Simulation summary

## Ti₄Pb₂O₉F₂ [C2/m], at T = 300 K
DFT-r2SCAN results
ω at 50% κph accumulation: 142 1/cm
ω at 90% κph accumulation: 421 1/cm

## Mn₃Sr₄O₈Cl₂ [I4/mmm]
r2SCAN+U results
average atomic basin volume of strontium from Bader analysis: 15.9 Å³
average atomic basin volume of manganese from Bader analysis: 7.7 Å³
average atomic basin volume of oxygen from Bader analysis: 12.4 Å³
average atomic basin volume of chlorine from Bader analysis: 27.8 Å³

## Ir₄SrP₃ [P4/mmm]
DFT-r2SCAN results
D(EF): 0.32 per eV per atom

## Bi₂Ti₃Hf₂ [C2/m]
DFT-r2SCAN results
Hf 5d contribution to N(EF) in states per eV per Hf atom: 0.41
Ti 3d contribution to N(EF) in states per eV per Ti atom: 0.78
Bi 6s contribution to N(EF) in states per eV per Bi atom: 0.012
Bi 6p contribution to N(EF) in states per eV per Bi atom: 0.076

## Al₄PtPd₃Ca₂ [P4̄m2]
DFT-r2SCAN results
average Bader charge of Ca: 1.44 e
average Bader charge of Pd: -2.31 e
average Bader charge of Pt: -2.30 e
average Bader charge of Al: 1.59 e

## ordered Mg₀.₂Zn₀.₈Se [I4̄], temperature: 600, bands: hse06, carriers: electrons, doping: 19
AMSET without the carriers' screening of phonons (r2SCAN's bands fitted to HSE06's, with spin-orbit coupling) results
AMSET thermopower at n = 10¹⁹ cm⁻³ and T = 600 K: -164 μV K⁻¹
(S²σ)_max (n-type, T = 600 K, AMSET): 3.9 μW/(cm K²)
(S²σ)_max along the best-performing axis (n-type, T = 600 K, AMSET): 4.0 μW/(cm K²)
best-to-worst-axis S²σ ratio at 600 K from AMSET, at the electron concentration that maximizes the best-axis S²σ: 1.0
ZT at optimal n-type doping (T = 600 K, assumed κL): 0.20

## NiSi₂ [Cmce]
DFT-r2SCAN results
Drude plasma frequency: 4.16 eV
rms band velocity at the Fermi level: 5.30 ×10⁵ m/s
electrical resistivity times electron MFP: 16.8 ×10⁻¹⁶ Ω m²
smallest intraband plasma frequency: 3.29 eV
maximum Drude plasma frequency: 4.61 eV
ρλ product along the best axis: 14.7 ×10⁻¹⁶ Ω m²
lab value: NiSi2 (Fm-3m): plasma energy = 4.6 eV

## alpha′-FeCo, biaxially strained by +4.5% in the (110) plane
DFT (LDA) results
mean atomic volume: 11.1 A^3/atom
lab value: unstrained FeCo (Pm-3m): volume = 11.66 Å³/atom (diffraction)

## SnSr₂BaO₅ [Immm]
DFT-r2SCAN results
stiffness coefficient c44: 52.0 GPa
stiffness coefficient c55: 61.2 GPa
stiffness coefficient c66: 25.8 GPa

## LiGeSe [C2/c], start: HSE06
G₀W₀@HSE06 with spin-orbit coupling results
G0W0 class margin: 0.13 eV
E_inv (G0W0, negative for inverted bands): 0.13 eV

## Mn2AlC [P63/mmc]
DFT-r2SCAN results
modulus of rigidity (G): 110 GPa
E-modulus: 271 GPa

## In₂O₃ [R3m]
SCAN results
theoretical smallest valence-to-conduction band gap at the same k-point: 1.442 eV
lab value: In2O3 (Ia-3): band gap = 2.6 eV

## cubanite (Fe₂CuS₃) [Pnma]
r2SCANh results
theoretical direct band gap: 1.72 eV

## Pd₈Pt₂NbTa [C2/m], uniaxial [100] strain of +1.5%
CHGNet 0.3.0 (machine-learned potential) results
lowest zone-center optical phonon frequency (negative if imaginary): 15.69 1/cm

## CaBiCuS3 [P21/m], electrons
HSE06 with spin–orbit coupling results
S (600 K, doping 1e+18 cm⁻³): -579 μV K⁻¹
S (600 K, doping 1e+19 cm⁻³): -381 μV K⁻¹
S (600 K, doping 1e+20 cm⁻³): -188 μV K⁻¹
S (600 K, doping 1e+21 cm⁻³): -50 μV K⁻¹

## Ga₂In₂Ca₃ [C2/m]
DFT-r2SCAN results
mean atomic volume: 27.1 A^3/atom